Task: estimate the DFT-HSE06 result for LuRhO₃ perovskite.
Answer: calculated least direct gap 2.83 eV
As measured, LuRhO3 (Pnma) has a band gap of 2.2 eV (perovskite, approximate value).

Task: estimate the DFT-HSE06 result for Ag1 Cl6 Mg1 Tl1 in P312, #149.
Answer: calculated least direct gap 2.46 eV

Task: estimate the DFT-HSE06 result for NiAs-type MgTe in P6₃/mmc, #194.
Answer: calculated least direct gap 2.75 eV, density 4.83 g/cm³ and energy above competing phases 51 meV/atom
Experimentally, MgTe (F-43m) has a band gap of 3.6 eV. Experimentally, MgTe (wurtzite, P63mc) has a density of 3.86 g/cm³ (calculated density).

Q: What does DFT-HSE06 give for I1 Mo1 Se1 in F4̄3m, #216?
A: The calculated least direct gap is 1.83 eV.

Q: What does DFT-HSE06 give for Hf1 Mg1 N2 in I4₁/amd, #141?
A: The calculated least direct gap is 1.80 eV, the density is 8.59 g/cm³ and the energy above competing phases is -148 meV/atom.

Q: What does r2SCAN+U give for MnVF4 in P2?
A: The calculated least direct gap is 2.33 eV.

Q: What does DFT-HSE06 give for Rb2LiAgPo2 in P-4m2?
A: The calculated least direct gap is 1.33 eV and the calculated band gap with spin-orbit coupling is 0.61 eV.

Q: What does r2SCAN+rVV10 give for Cl1 F2 K1 Pb1 in Cmcm, #63?
A: The calculated least direct gap is 5.00 eV.

Q: What does DFT-HSE06 give for AgBiTe2 in P3m1?
A: The calculated least direct gap is 1.19 eV.
Experimentally, AgBiTe2 (rocksalt (B1), Fm-3m) has a band gap of 0.3 eV.

Q: What does DFT-HSE06 give for Ca1 Sb2 Zn2 in P3̄m1, #164?
A: The calculated least direct gap is 0.51 eV.
When it is measured, the band gap is 0.26 eV (polycrystal, thermal gap from the Seebeck maximum).

Q: What does DFT-HSE06 give for K2 O2 Zn1 in Ibam, #72?
A: The calculated least direct gap is 3.71 eV.

Q: What does DFT-PBE give for Na3 S4 Sb1 in I4̄3m, #217?
A: The calculated least direct gap is 1.91 eV.

Task: estimate the DFT-HSE06 result for Cl1 Ge1 H6 N1 in P1̄, #2.
Answer: calculated least direct gap 3.34 eV

Task: estimate the DFT-HSE06 result for Cl5 Cs1 Hg4 in C2/m, #12.
Answer: calculated least direct gap 3.51 eV

Task: estimate the HSE06+D3 result for I3 Y1 in R3̄, #148.
Answer: calculated least direct gap 3.82 eV, density 4.91 g/cm³ and energy above competing phases -201 meV/atom
When it is measured, the density is 4.62 g/cm³ (trigonal).

Task: estimate the DFT-HSE06 result for LiAlH4 in Cc.
Answer: calculated least direct gap 6.96 eV

Task: estimate the DFT-HSE06 result for Ba1 Mn2 Sb2 in I4/mmm, #139.
Answer: calculated least direct gap 1.08 eV and calculated band gap with spin-orbit coupling 0.72 eV
Experimentally, it has a band gap of 0.41 eV (tetragonal ThCr2Si2-type, four-probe electrical resistivity).

Q: What does DFT-HSE06 give for Zr2NbO2N3 in Cmcm?
A: The calculated least direct gap is 2.44 eV.

Task: estimate the DFT-PBE result for Cs2 Mn1 Sn1 Te4 in Fddd, #70.
Answer: calculated least direct gap 0.75 eV

Q: What does DFT-r2SCAN give for Ir2 Na9 O9 in P1̄, #2?
A: The calculated least direct gap is 1.15 eV.

Q: What does DFT-r2SCAN give for Cl1 K1 O4 S1 Zn1 in P3, #143?
A: The calculated least direct gap is 5.54 eV.

Q: What does DFT-HSE06 give for Li2ZnGeO4 in Pc?
A: The calculated least direct gap is 5.09 eV.

Task: estimate the r2SCAN+U result for F6 Fe1 Li2 Na1 in R3, #146.
Answer: calculated least direct gap 4.87 eV

Task: estimate the DFT-HSE06 result for H2 Ni1 Rb2 in I4/mmm, #139.
Answer: calculated least direct gap 1.01 eV

Q: What does DFT-HSE06 give for GaI2Br in P21/c?
A: The calculated least direct gap is 3.73 eV.

Q: What does DFT-HSE06 give for LiTl3Br6 in P-3m1?
A: The calculated least direct gap is 2.14 eV.

Task: estimate the DFT-HSE06 result for F6 Pb2 Sn1 in P4/nmm, #129.
Answer: calculated least direct gap 4.47 eV

Q: What does DFT-HSE06 give for Ca1 Cl6 Ga2 in R3̄, #148?
A: The calculated least direct gap is 5.03 eV.

Task: estimate the DFT-HSE06 result for Ag1 Lu1 Se2 in P2₁2₁2₁, #19.
Answer: calculated least direct gap 2.02 eV

Q: What does r2SCAN+rVV10 give for Ca1 In2 O4 in Fd3̄m, #227?
A: The calculated least direct gap is 2.62 eV.
Experiment gives Ca1 In2 O4 (Pnma) a band gap of 3.2 eV (powder, approximate, RuO2-loaded photocatalyst).

Q: What does DFT-HSE06 give for β-Cd(OH)₂?
A: The calculated least direct gap is 3.78 eV.

Q: What does DFT-r2SCAN give for F2 O1 Ti1 in P3₁21, #152?
A: The calculated least direct gap is 3.44 eV.